formula	space group	method	result	measured
BaLu2CoO5	Pnma	DFT-HSE06	sizes of the largest moments within atomic spheres (Co) 2.51 μB	-
orthorhombic CeCsMnO<sub>3</sub>	Cmcm	DFT-HSE06	sizes of the largest moments within atomic spheres (Mn) 3.87 μB; sizes of the largest moments within atomic spheres (Ce) 0.93 μB	-
monoclinic Mn<sub>2</sub>O<sub>8</sub>P<sub>2</sub>Zn	C2/c	DFT-HSE06	sizes of the largest moments within atomic spheres (Mn) 4.22 μB	-
orthorhombic BrCl<sub>2</sub>MnNa	Cmcm	DFT-HSE06	sizes of the largest moments within atomic spheres (Mn) 4.52 μB	-
rhombohedral BaI<sub>6</sub>MnNa<sub>2</sub>	R3	DFT-HSE06	sizes of the largest moments within atomic spheres (Mn) 4.65 μB	-
orthorhombic K<sub>3</sub>O<sub>3</sub>Ru	Cmcm	DFT-HSE06	sizes of the largest moments within atomic spheres (Ru) 0.51 μB; sizes of the largest moments within atomic spheres (O) 0.12 μB	-
monoclinic Br<sub>6</sub>Cs<sub>2</sub>Cu<sub>2</sub>Rb	C2/m	DFT-HSE06	sizes of the largest moments within atomic spheres (Cu) 0.29 μB	-
trigonal NiO<sub>6</sub>Ta<sub>2</sub>	P321	DFT-HSE06	sizes of the largest moments within atomic spheres (Ni) 1.71 μB	NiO6Ta2 (tri-rutile, P42/mnm): ordered moment = 1.93 μB (for Ni, 2 K, neutron powder diffraction)
orthorhombic Cl<sub>5</sub>RbTl<sub>2</sub>V	Immm	DFT-HSE06	sizes of the largest moments within atomic spheres (V) 2.45 μB	-
triclinic Cr<sub>2</sub>F<sub>2</sub>Li<sub>3</sub>O<sub>8</sub>P<sub>2</sub>	P-1	DFT-HSE06	sizes of the largest moments within atomic spheres (Cr) 3.16 μB	-
monoclinic Ca<sub>2</sub>Co<sub>2</sub>NP<sub>2</sub>	C2/m	DFT-HSE06	sizes of the largest moments within atomic spheres (Co) 1.51 μB; sizes of the largest moments within atomic spheres (N) 0.22 μB	-
monoclinic BaO<sub>9</sub>V<sub>4</sub>	P2/c	DFT-HSE06	sizes of the largest moments within atomic spheres (V) 0.76 μB	-
orthorhombic AgCuO<sub>4</sub>Sb	Imma	DFT-HSE06	sizes of the largest moments within atomic spheres (Cu) 0.73 μB; sizes of the largest moments within atomic spheres (O) 0.13 μB	-
Ni5(Se2O5)2(HSeO3)2Cl4	C2/c	DFT-HSE06	sizes of the largest moments within atomic spheres (Ni) 1.72 μB	-
monoclinic F<sub>4</sub>NiSn	C2/c	DFT-HSE06	sizes of the largest moments within atomic spheres (Ni) 1.75 μB	-
Na2InVF8	Cmmm	DFT-HSE06	sizes of the largest moments within atomic spheres (V) 1.51 μB	-
tetragonal CoI<sub>4</sub>Li<sub>2</sub>	I-42m	DFT-HSE06	sizes of the largest moments within atomic spheres (Co) 2.62 μB	-
trigonal AsCoTh	P-3m1	DFT-HSE06	sizes of the largest moments within atomic spheres (Co) 1.42 μB; sizes of the largest moments within atomic spheres (Th) 0.15 μB	-
monoclinic Br<sub>4</sub>MnV	P2/m	DFT-HSE06	sizes of the largest moments within atomic spheres (Mn) 4.55 μB; sizes of the largest moments within atomic spheres (V) 2.59 μB	-
Na2Ir(OH)6	P-1	DFT-HSE06	sizes of the largest moments within atomic spheres (Ir) 0.53 μB	-
Cs3Mn4P12O36	Cm	DFT-HSE06	sizes of the largest moments within atomic spheres (Mn) 4.29 μB	-
V2O3	P1	DFT-HSE06	sizes of the largest moments within atomic spheres (V) 1.50 μB	V2O3 (monoclinic): ordered moment = 1.2 μB (for V, low-temperature phase)
Co2GeO4	Fd-3m	DFT-HSE06	sizes of the largest moments within atomic spheres (Co) 2.63 μB; sizes of the largest moments within atomic spheres (O) 0.10 μB	ordered moment = 3.2 μB (cubic, for Co, 4.2 K)
triclinic AgBaCa<sub>2</sub>F<sub>8</sub>	P-1	DFT-HSE06	sizes of the largest moments within atomic spheres (Ag) 0.62 μB	-